Calculations on K2AgSb3O9 [Pn-3] with r2SCAN meta-GGA yield a ΔH_f of -1.58 eV per atom.
With DFT-LDA, we obtain for CdI2-type SiS2 [P-3m1] a ΔH_f of -0.74 eV per atom. In experiments on SiS2 (Ibam), the formation enthalpy is -250 kJ/mol (298 K, thermochemical tables).